## Y2PdGe6 [Amm2]
DFT (r2SCAN) results
volume: 20.0 Å³/atom

## ordered Ga0.8Al0.2N [Imm2]
DFT (PBEsol) results
volume: 11.2 Å³/atom

## Ga4TeSe2S [Pm]
PET-MAD-S 1.6+D3(BJ) (machine-learned potential) results
volume: 25.4 Å³/atom

## Ca2 Ir1 P2 Pd1 [Pmc21]
DFT (r2SCAN) results
volume: 19.6 Å³/atom

## CsCdCmSe3 [Cmcm]
r2SCAN+rVV10 results
volume: 31.9 Å³/atom

## Bi1 Cd2 In1 [P4/mmm]
HSE12s results
volume: 26.4 Å³/atom

## H-phase Ti2CS
DFT (r2SCAN) results
volume: 12.5 Å³/atom
observed: volume 12.49 Å³/atom (diffraction)

## Br1 Co1 F2 [C2/m]
r2SCAN+U+rVV10 results
volume: 16.2 Å³/atom

## Pb1 S6 Ta3 [P63/mcm]
DFT (r2SCAN) results
volume: 21.8 Å³/atom

## Co1 S6 Ti1 W2 [Pmmn]
r2SCAN+rVV10 results
volume: 16.3 Å³/atom

## Pt5 Se1 Zn1 [P4/mmm]
DFT-LDA results
volume: 15.7 Å³/atom

## CsPdO6Cl [P312]
DFT (r2SCAN) results
volume: 15.4 Å³/atom

## Cl6 In1 Mg1 Pu1 [P-31c]
r2SCAN+rVV10 results
volume: 29.7 Å³/atom

## Ge1 O1 Sr3 [Imma]
HSEsol+SOC results
volume: 24.9 Å³/atom
observed: Ge1 O1 Sr3 (Pnma): volume 25.73 Å³/atom (diffraction)

## hexagonal GeSb4Te7 [P-3m1], +0.8% uniaxial strain along [1-100]
r2SCAN+rVV10 results
volume: 31.8 Å³/atom

## ordered Ag2HgSi0.5Ge0.5Se2Te2 [C2]
DFT (PBEsol) results
volume: 28.2 Å³/atom